| Crystal | Space group | Case | Theory | Remark | Result | experiment |
|---|---|---|---|---|---|---|
| α-germanium(II) selenide | Pnma | Ga substituting for Ge (GaGe) | HSE06 | further charges may be stable | transition level above valence band (+1/-1) 0.46 eV; transition level below conduction band (+1/-1) 0.90 eV | - |
| UFe2Si2 (uranium iron silicide) | I4/mmm | biaxial ε_∥ = +0.75%, (001) plane | PBEsol | - | net moment 0.07 μB per atom | - |
| KBaInBr6 (potassium barium indium bromide) | P-31c | - | r2SCAN+rVV10 | - | electrons per atom (filled shells, K 3p) 6.0; band centre from the valence band top (filled shells, K 3p) -11.88 eV; electrons per atom (filled shells, Ba 5p) 6.0; band centre from the valence band top (filled shells, Ba 5p) -11.21 eV; electrons per atom (filled shells, In 5s) 0.9; band centre from the valence band top (filled shells, In 5s) -5.44 eV | - |
| quartz-type boron orthophosphate | P3121 | p-type conduction | HSE06+SOC | - | highest power factor over relaxation time (300 K) 20 ×10¹⁰ W/(m K² s); highest power factor over relaxation time (900 K) 27 ×10¹⁰ W/(m K² s) | - |
| PdSSe | P212121 | - | r2SCAN+rVV10 | - | bulk modulus 49 GPa | - |
| disilver telluride | Pmmn | - | HSE06 | - | computed band gap 0.10 eV | Ag2Te (P21/c): band gap = 0.06 eV |
| AuBaSeTe2Y | Cmcm | - | r2SCAN+rVV10 | - | nearest neighbours (Au–Se) 2.68 Å; nearest neighbours (Au–Te) 2.74 Å; nearest neighbours (Y–Se) 2.94 Å; nearest neighbours (Ba–Se) 3.29 Å | - |
| C10H12N2NiO6S2 | P-1 | - | r2SCAN+rVV10 | - | volume 9.4 Å³ per atom | volume = 10.11 Å³/atom (296 K, diffraction) |
| CaIn2N2 (calcium indium nitride) | R-3m | - | r2SCAN | - | bulk modulus 104 GPa | - |
| monazite-type bismuth orthophosphate | - | p-type conduction | HSE06+SOC | - | highest power factor over relaxation time (300 K) 14 ×10¹⁰ W/(m K² s); highest power factor over relaxation time (600 K) 27 ×10¹⁰ W/(m K² s); highest power factor over relaxation time (900 K) 32 ×10¹⁰ W/(m K² s) | - |
| corundum (aluminum(III) oxide) | - | Ga–H complex (Ga_{Al}–H_{i}) | r2SCAN | - | metastable transition level above valence band (+1/0) 5.14 eV; metastable transition level above valence band (0/-1) 3.79 eV | - |
| ZrCuInAl | Pmmm | - | r2SCAN | - | volume 17.8 Å³ per atom | - |
| titanite (calcium titanosilicate) | C2/c | - | PBE+D3 | - | isotropic shear modulus 69.5 GPa; isotropic Young's modulus 177 GPa; isotropic Poisson's ratio 0.270; elastic constant C11 197 GPa; elastic constant C12 76.1 GPa; elastic constant C13 61.2 GPa | - |
| ZnSb2O6 | P-31m | - | PBEsol | - | volume 11.7 Å³ per atom | ZnSb2O6 (P42/mnm): volume = 11.19 Å³/atom (diffraction) |
| SrGa2P2 (strontium gallium phosphide) | R-3m | at a temperature of 300 K | r2SCAN | - | median free path (heat carriers) 52 nm; median speed (heat carriers) 2.8 km/s; median lifetime (heat carriers) 16 ps | - |
| TlBaUSe4 (thallium barium uranium selenide) | I4mm | - | HSE06 | - | computed least direct gap 1.62 eV | - |